{"formula": "NbTi₂N₃", "sg": "Immm, No. 71", "xc": "r²SCAN", "partial DOS of Ti 3d states at E_F per eV and Ti atom": 0.73, "partial DOS of Nb 4d states at E_F per eV and Nb atom": 0.62, "partial DOS of N 2p states at E_F per eV and N atom": 0.12}
{"formula": "PbF₄(001) on a SiC(110) [F4̄3m] substrate, lattice match 2", "xc": "r²SCAN+rVV10", "work of separation [J/m²]": 3.57, "shortest nearest-neighbor distance across the interface [Å]": 1.44, "interface dipole potential step ΔV [eV]": 2.91}
{"formula": "rhenium trichloride (ReCl₃)", "sg": "R3̄m, No. 166", "xc": "rev-vdW-DF2", "formation enthalpy [eV atom⁻¹]": -0.82, "experiment": "formation enthalpy -264 kJ/mol (298 K)"}
{"formula": "tungsten diboride (WB₂)", "sg": "Cmmm, No. 65", "xc": "PBEsol", "atomic volume [Å^3/atom]": 8.7, "experiment": "WB2 (P6/mmm): volume 8.03 Å³/atom (diffraction)"}